At the DFT-r2SCAN level, Y2MgCu2 (Cmmm) shows an E above hull of 0.0 meV atom⁻¹, an E_coh per atom of 3.78 eV/atom, a total density of states (TDOS) at E_F of 0.72 per eV per atom, an unenhanced Sommerfeld coefficient γ of 8.55 mJ/(mol K²) and a crystal density of 4.99 g cm⁻³.
At the DFT-r2SCAN level, Y₃Rh₂Ga (P4/mmm) shows an E above hull of 40 meV atom⁻¹, an E_coh per atom of 5.14 eV/atom, a total density of states (TDOS) at E_F of 0.47 per eV per atom, an unenhanced Sommerfeld coefficient γ of 6.66 mJ/(mol K²) and a crystal density of 7.18 g cm⁻³.
At the PBEsol+DMFT at 600 K with a fixed double counting, paramagnetic level, Ti2GeC MAX phase (P63/mmc) shows a DMFT gap in the paramagnetic phase of 0.0 eV, a DMFT quasiparticle mass enhancement m*/m_b of 1.13, a Sommerfeld coefficient γ per formula unit from DMFT of 5.3 mJ/(mol K²), a largest instantaneous local magnetic moment along one axis from DMFT of 1.57 μ_B and a largest persistent on-site moment along one axis in the paramagnetic DMFT solution of 0.05 μ_B. Experimentally, it has a band gap of 0 eV (a metal, no gap) and a Sommerfeld coefficient of 4.8 mJ/(mol K²) (at low temperatures, from the heat capacity).
According to PBEsol+DMFT, AuCd-type MoIr has an electronic specific heat coefficient of 3.460 mJ/(mol K²).
At the r2SCAN+rVV10 level, Ba3Se2S (Immm) shows a vibrational entropy at 50 K of 40.8 J/(mol K), a vibrational entropy at 100 K of 109.2 J/(mol K), a vibrational entropy at 200 K of 201.6 J/(mol K), a vibrational entropy at 298 K of 259.2 J/(mol K), a vibrational entropy at 600 K of 362.4 J/(mol K) and a vibrational entropy at 1000 K of 438.0 J/(mol K).
At the DFT-r2SCAN level, Tb₂Co₂I (P6₃/mmc) shows an E above hull of 0.0 meV atom⁻¹, a total density of states (TDOS) at E_F of 0.44 per eV per atom, an unenhanced Sommerfeld coefficient γ of 5.15 mJ/(mol K²), a crystal density of 7.99 g cm⁻³, a total magnetic moment without the 4f contribution of 2.75 μB per formula unit and an energy of formation including the spin-orbit interaction of -0.618 eV/atom.
According to DFT-r2SCAN, ScTi₃ (P6₃/mmc) has an E above hull of 75 meV atom⁻¹, an E_coh per atom of 4.45 eV/atom, a total density of states (TDOS) at E_F of 0.86 per eV per atom, an unenhanced Sommerfeld coefficient γ of 8.12 mJ/(mol K²) and a crystal density of 4.15 g cm⁻³.
At the DFT-r2SCAN level, RbAu(IO₃)₄ (C2) shows a vibrational entropy at 50 K of 68 J/(mol K), a vibrational entropy at 100 K of 171 J/(mol K), a vibrational entropy at 200 K of 340 J/(mol K), a vibrational entropy at 298 K of 468 J/(mol K), a vibrational entropy at 600 K of 740 J/(mol K) and a vibrational entropy at 1000 K of 958 J/(mol K).